Calculated properties

At the r2SCAN+U level, Ag₂FeF₆ in C2/m shows an Ag 4d electron count per atom (filled states) of 9.6, a normalized first moment of the occupied Ag 4d projected density of states about E_F of -1.95 eV, a Fe 3d electron count per atom (filled states) of 5.5, a normalized first moment of the occupied Fe 3d projected density of states about E_F of -6.45 eV, a F 2p electron count per atom (filled states) of 5.7 and a normalized first moment of the occupied F 2p projected density of states about E_F of -3.84 eV.
At the DFT (r2SCAN) level, Zr₃AuC₂ in P6₃/mmc shows an E_form of -0.87 eV/atom.
At the DFT (r2SCAN) level, Sc2PtAg in P4/mmm shows a Sc 3d electron count per atom (filled states) of 1.8, a normalized first moment of the occupied Sc 3d projected density of states about E_F of -2.36 eV, a Pt 5d electron count per atom (filled states) of 9.0, a normalized first moment of the occupied Pt 5d projected density of states about E_F of -3.64 eV, an Ag 4d electron count per atom (filled states) of 9.7 and a normalized first moment of the occupied Ag 4d projected density of states about E_F of -5.62 eV.
According to r2SCAN+U, CoSnF₆ in R3̄ has a magnitude of m_s(Co) with SOC of 2.66 Bohr magnetons.
According to DFT (r2SCAN), Sr₄Au₂N in I4/mmm has a Drude plasma energy ħΩ_p of 2.69 eV, a Fermi-surface rms average of v_F of 4.39 ×10⁵ m/s, a λ × ρ_0 of 32.6 ×10⁻¹⁶ Ω m², a smallest principal plasma frequency of 2.36 eV, a highest plasma frequency ω_p in any direction of 2.84 eV and a resistivity × MFP along the best axis of 31.3 ×10⁻¹⁶ Ω m².
At the DFT (r2SCAN) level, Mn5PdPt4 in Pmmm shows an EFG tensor eigenvalue V_zz for Pd of 5.96 ×10²¹ V/m², an EFG asymmetry (Pd) of 0.21, a magnitude of the Pd quadrupole coupling constant of 95.1 MHz and a highest Pd NQR frequency of 28.3 MHz.
According to r2SCAN+rVV10 with HSE06 band edges, the 2D heterostructure CaFI/ZrNBr (remark: this method failed a lab check: barrier for holes) has a barrier height for holes going from the bottom layer to the top layer of -0.0105 eV.
At the DFT (r2SCAN) level, La₄GeP₂ in Cmcm shows an imaginary part of the interband dielectric function averaged over 800–2500 nm of 12.5, a mean absorption cross section per unit volume of a small sphere in water at wavelengths from 700 to 1350 nm of 6.5 μm² per μm³ and a mean absorption cross section per unit volume of a small sphere in water at wavelengths from 400 to 700 nm of 13.1 μm² per μm³.
At the r2SCAN+rVV10 level, a film of Pnnm CaCl₂ (010) on F4̄3m ZrCoBi (100) shows a separation work of 0.65 J/m^2, a shortest nearest-neighbour distance across the interface of 2.28 Å and a dipole potential step across the interface of 0.70 eV.
According to DFT (r2SCAN), TiVC in I4̄2d has a net magnetic moment μ of 0.00 Bohr magnetons per atom.
According to DFT (r2SCAN), CaS₂O₇ (calcium disulfate) in P1̄ has an average volume per atom of 16.8 Å3/atom.
According to hybrid DFT (HSE06), MgSiAs₂ (magnesium silicon arsenide) in I4̄2d has a calculated energy gap including spin-orbit interaction of 1.76 eV. Experiment gives it a band gap of 1.83 eV.